First-principles data

## AlBa₂NdO₅ (space group P2₁, #4)
r2SCAN+rVV10 results
ΔEf: -3.31 eV atom⁻¹

## AsB₂P (110) surface (space group I-42d, #122), 8.2 Å slab
hybrid DFT (HSE06) results
surface electron affinity: 4.66 eV

## calcium fluoride (CaF₂) (space group P-62m, #189)
r2SCAN + SOC results
valence-band spin splitting: 0.00 meV
spin-orbit-induced spin splitting in the conduction band: 0.00 meV

## Ba₂BiPd₃Sn₄ (space group P-4m2, #115)
DFT (r2SCAN) results
dNN(Pd–Sn): 2.66 angstrom
dNN(Sn–Bi): 2.97 angstrom
dNN(Ba–Sn): 3.61 angstrom

## CoO₆ScSm₂ (space group P2₁/c, #14), Co on the Sc site (Co_Sc), at the allowed chemical potentials that minimize its formation energy
r2SCAN with HSE06 band edges results
formation energy (charge 0, Fermi level at VBM): 0.19 eV
formation energy (charge -1, Fermi level at VBM): 2.23 eV
formation energy (charge -2, Fermi level at VBM): 5.83 eV

## Na₄PuO₄(OH)₃·2H₂O (space group P-1, #2), O 1s core level
hybrid DFT (HSE06) results
binding energy below the valence band edge: 527.55 eV

## hexagonal Hf₃Al₃C₅ (0001) on a trigonal AgScSe₂ (10-10) substrate
r2SCAN+rVV10 results
shortest interatomic distance across the interface: 2.44 angstrom
dipole-induced potential shift at the interface: -2.18 eV

## amorphous Sb32S68
r2SCAN+rVV10 results
volumetric mass density: 3.766 g/cm³
bond length averaged over all bonds: 2.446 angstrom

## C17H14O3S (space group P-1)
r2SCAN + SOC results
r²SCAN energy gap with spin-orbit interaction: 3.14 eV

## In₂SnSr₂ (space group C2/m, #12)
DFT (r2SCAN) results
In 5s electron count per atom (filled states): 1.4
centre of gravity of the occupied In 5s states with respect to the Fermi energy: -5.41 eV
In 5p electron count per atom (filled states): 2.6
centre of gravity of the occupied In 5p states with respect to the Fermi energy: -1.90 eV
Sn 5s electron count per atom (filled states): 1.4
centre of gravity of the occupied Sn 5s states with respect to the Fermi energy: -7.54 eV

## AgBi3S5 (space group C2/m), +3% biaxial strain in the (100) plane
hybrid DFT (HSE06) results
computed band-gap energy: 1.04 eV
measured: unstrained AgBi3S5 (C2/m): band gap = 0.6 eV (polycrystal, 295 K, diffuse reflectance absorption edge)

## Rb2MnU3O12 (space group R-3m)
r2SCAN+U results
me* (∥ ab): 9.8 m₀
electron effective mass along [001]: 3.0 m₀

## Al2V2O7 (space group C2/c)
r2SCAN+U results
mean force-constant self-term for Al: 349 N/m
mean force-constant self-term for V: 500 N/m
mean force-constant self-term for O: 259 N/m

## HoSbZr (space group I4/mmm, #139)
r2SCAN+rVV10 results
total magnetic moment μ_tot excluding 4f electrons: 0.18 μB per formula unit
non-4f contribution to the magnetisation: 0.029 T
degree of spin polarisation at the Fermi energy in per cent (4f moments omitted): -8

## amorphous Al70Si30 oxide
DFT (r2SCAN) results
remark: a learned potential made the glass
zero-frequency dielectric constant: 9.237

## defect chalcopyrite CdGa2Te4 (space group I-4)
r2SCAN+rVV10 and r2SCAN results
peak electromechanical coupling k² of the shear thickness mode: 0.5 %
maximum e31,f of a clamped film: 0.11 C m⁻²
energy harvesting figure of merit in the optimum orientation: 0.13 GPa